When antifluorite Rb$_2$O (Fm$\bar{3}$m) is calculated with DFT (PBEsol), the shear modulus (Hill average) is 9.96 GPa, the Young's modulus (Hill average) is 26.62 GPa, the elastic constant C11 is 62.83 GPa, the elastic constant C12 is 9.26 GPa and the elastic constant C44 is 4.38 GPa. When GaBP2 (P-4m2) is calculated with DFT (PBEsol), the shear modulus (Hill average) is 83.86 GPa, the Young's modulus (Hill average) is 203.5 GPa, the elastic constant C11 is 235.8 GPa, the elastic constant C12 is 35.46 GPa and the elastic constant C13 is 73.65 GPa. When KLaO$_2$ (R$\bar{3}$m) is calculated with DFT-LDA, the shear modulus (Hill average) is 41.14 GPa, the Young's modulus (Hill average) is 105.1 GPa, the elastic constant C11 is 177.9 GPa, the elastic constant C12 is 65.76 GPa and the elastic constant C13 is 39.95 GPa. We ran DFT (PBE) on La$_2$YAlO$_6$ (Pm) and found that its shear modulus (Hill average) is 33.22 GPa and its Young's modulus (Hill average) is 88.80 GPa. When TaP (I4$_1$md) is calculated with DFT (PBEsol), the shear modulus (Hill average) is 123.4 GPa, the Young's modulus (Hill average) is 311.8 GPa, the elastic constant C11 is 371.9 GPa, the elastic constant C12 is 182.2 GPa, the elastic constant C13 is 145.9 GPa and the elastic constant C33 is 306.0 GPa. We ran EAM (force field) on dhcp Al and found that its shear modulus (Hill average) is 22.82 GPa, its Young's modulus (Hill average) is 62.12 GPa, its elastic constant C11 is 126.1 GPa, its elastic constant C12 is 67.80 GPa, its elastic constant C13 is 52.65 GPa and its elastic constant C33 is 88.43 GPa. Measurements on Al (Fm-3m) find a Young's modulus of 70.3 GPa (293 K). Measurements on Al (fcc, Fm-3m) find a shear modulus of 25 GPa (298 K). We ran DFT (PBEsol) on MgGa2GeN4 (I-4) and found that its shear modulus (Hill average) is 94.44 GPa, its Young's modulus (Hill average) is 240.0 GPa, its elastic constant C11 is 242.7 GPa, its elastic constant C12 is 139.9 GPa and its elastic constant C13 is 137.9 GPa. When LiNbO$_2$ (P6$_3$/mmc) is calculated with PET-OMAD-S (machine-learned potential), the shear modulus (Hill average) is 106.3 GPa, the Young's modulus (Hill average) is 259.1 GPa, the elastic constant C11 is 426.9 GPa, the elastic constant C12 is 128.1 GPa, the elastic constant C13 is 24.13 GPa and the elastic constant C33 is 254.5 GPa. When ordered Hf$_{0.5}$Ti$_{0.5}$B (P4/mmm) is calculated with PET-OMat-S (machine-learned potential), the shear modulus (Hill average) is 50.63 GPa, the Young's modulus (Hill average) is 138.7 GPa, the elastic constant C11 is 248.8 GPa, the elastic constant C12 is 211.1 GPa, the elastic constant C13 is 75.51 GPa and the elastic constant C33 is 380.0 GPa. When ordered Ta$_{0.5}$Nb$_{0.5}$C (P$\bar{6}$m2) is calculated with SevenNet-l3i5 (machine-learned potential), the shear modulus (Hill average) is 139.6 GPa, the Young's modulus (Hill average) is 361.9 GPa, the elastic constant C11 is 454.3 GPa, the elastic constant C12 is 193.6 GPa, the elastic constant C13 is 165.6 GPa and the elastic constant C33 is 756.6 GPa. When ordered In$_{0.25}$Ga$_{0.5}$Al$_{0.25}$As (I$\bar{4}$2m) is calculated with DFT (PBEsol), the shear modulus (Hill average) is 37.06 GPa, the Young's modulus (Hill average) is 93.64 GPa, the elastic constant C11 is 98.90 GPa, the elastic constant C12 is 48.82 GPa and the elastic constant C13 is 49.20 GPa. When Mg$_3$Fe$_3$As$_4$ (P$\bar{4}$3m) is calculated with PET-OMat-S (machine-learned potential) (remark: not the ground state), the shear modulus (Hill average) is 26.88 GPa, the Young's modulus (Hill average) is 70.17 GPa, the elastic constant C11 is 96.42 GPa, the elastic constant C12 is 42.57 GPa, the elastic constant C13 is 41.11 GPa and the elastic constant C33 is 98.38 GPa. We ran DFT-LDA on rock-salt RbCl (Fm-3m) and found that its shear modulus (Hill average) is 9.78 GPa, its Young's modulus (Hill average) is 25.56 GPa, its elastic constant C11 is 53.87 GPa, its elastic constant C12 is 5.99 GPa and its elastic constant C44 is 4.83 GPa. In experiments on RbCl (Fm-3m), the shear modulus is 7.5 GPa (cubic, polycrystal, 293 K), the Young's modulus is 19 GPa (polycrystal, 298 K), the C11 is 36.1 GPa (cubic, 298 K), the C12 is 6.3 GPa (295 K) and the C44 is 4.75 GPa (B1, single crystal, 298 K, adiabatic). When Li2O (Fm-3m) is calculated with DFT (PBEsol), the shear modulus (Hill average) is 71.43 GPa, the Young's modulus (Hill average) is 167.2 GPa, the elastic constant C11 is 209.4 GPa, the elastic constant C12 is 22.14 GPa, the elastic constant C44 is 59.54 GPa and the Poisson's ratio (Hill average) is 0.170. When Li2O (Fm-3m) is measured, the Young's modulus is 140 GPa (ceramic), the C11 is 216 GPa, the C12 is 25 GPa and the C44 is 59 GPa (300 K, inelastic neutron scattering). We ran PET-MAD-S 1.6 (machine-learned potential) on NbAs (P63/mmc) and found that its shear modulus (Hill average) is 63.30 GPa, its Young's modulus (Hill average) is 165.4 GPa, its elastic constant C11 is 197.0 GPa, its elastic constant C12 is 73.64 GPa, its elastic constant C13 is 142.5 GPa and its elastic constant C33 is 242.9 GPa. When ordered KI$_{0.5}$Br$_{0.5}$ (P4/mmm) is calculated with DFT (PBEsol), the shear modulus (Hill average) is 6.89 GPa, the Young's modulus (Hill average) is 17.65 GPa, the highest zone-centre vibration of the computed cell is 132.4 cm⁻¹, the energy of mixing from KI and KBr in the Fm-3m structure is 17.55 meV/atom, the Poisson's ratio (Hill average) is 0.281 and the longitudinal speed of sound in a polycrystal is 2.748 km/s. When rock-salt ZrC (Fm-3m) is calculated with PET-OMAD-S (machine-learned potential), the shear modulus (Hill average) is 141.1 GPa, the Young's modulus (Hill average) is 351.3 GPa, the elastic constant C11 is 493.0 GPa, the elastic constant C12 is 97.92 GPa, the elastic constant C44 is 112.3 GPa and the Poisson's ratio (Hill average) is 0.245. In the lab, ZrC (Fm-3m) shows a shear modulus of 163.5 GPa (isotropic average), a Young's modulus of 382 GPa (cubic, 293 K), a C11 of 470 GPa (rock salt (B1)), a C12 of 100 GPa (rock salt (B1)), a C44 of 159.3 GPa (rock salt, single crystal) and a Poisson's ratio of 0.196 (cubic, 293 K, polycrystal average from single-crystal data). When PtCuAl$_3$ (P3m1) is calculated with EAM (force field) (remark: doubtful: it relaxed to a cell whose proportions differ from the given one's by over 8%), the shear modulus (Hill average) is 12.62 GPa, the Young's modulus (Hill average) is 36.12 GPa, the elastic constant C11 is 108.7 GPa, the elastic constant C12 is 99.81 GPa, the elastic constant C13 is 59.97 GPa and the elastic constant C33 is 129.9 GPa. We ran SevenNet-0 (machine-learned potential) on HfZrN2 (P4/nmm) and found that its shear modulus (Hill average) is 92.46 GPa, its Young's modulus (Hill average) is 248.9 GPa, its elastic constant C11 is 388.0 GPa, its elastic constant C12 is 240.3 GPa, its elastic constant C13 is 195.8 GPa and its elastic constant C33 is 386.3 GPa. When Ag$_3$Pd$_3$Sn$_2$ (Pm) is calculated with MACE-MPA-0 (machine-learned potential) (remark: doubtful: it relaxed to a cell whose proportions differ from the given one's by over 8%), the shear modulus (Hill average) is 17.10 GPa, the Young's modulus (Hill average) is 48.41 GPa, the Poisson's ratio (Hill average) is 0.416, the longitudinal speed of sound in a polycrystal is 3.393 km/s, the transverse speed of sound in a polycrystal is 1.289 km/s and the elastic Debye temperature is 166.9 K. We ran PET-OMAD-S (machine-learned potential) on Co$_2$RhAl$_3$ (P$\bar{3}$m1) and found that its shear modulus (Hill average) is 98.53 GPa, its Young's modulus (Hill average) is 250.8 GPa, its highest zone-centre vibration of the computed cell is 366.9 cm⁻¹, its energy of mixing from CoAl and RhAl in the Pm-3m structure is 25.28 meV/atom, its Poisson's ratio (Hill average) is 0.273 and its longitudinal speed of sound in a polycrystal is 6.712 km/s. When CdZn$_2$O$_3$ (I$\bar{4}$m2) is calculated with PET-OMAD-S (machine-learned potential), the shear modulus (Hill average) is 28.66 GPa, the Young's modulus (Hill average) is 80.03 GPa, the elastic constant C11 is 181.8 GPa, the elastic constant C12 is 82.41 GPa, the elastic constant C13 is 119.4 GPa and the elastic constant C33 is 152.7 GPa. When Ru (Fm-3m) is calculated with PET-OMAD-S (machine-learned potential), the shear modulus (Hill average) is 204.7 GPa, the Young's modulus (Hill average) is 508.0 GPa, the elastic constant C11 is 545.4 GPa, the elastic constant C12 is 217.6 GPa, the elastic constant C44 is 237.5 GPa and the highest zone-centre vibration of the computed cell is 156.2 cm⁻¹. When Ru (hcp, P63/mmc) is measured, the shear modulus is 173 GPa and the Young's modulus is 432 GPa. We ran DFT (PBEsol) on NaInO$_2$ (R$\bar{3}$m) and found that its shear modulus (Hill average) is 58.72 GPa, its Young's modulus (Hill average) is 147.2 GPa, its elastic constant C11 is 222.9 GPa, its elastic constant C12 is 76.12 GPa and its elastic constant C13 is 45.08 GPa.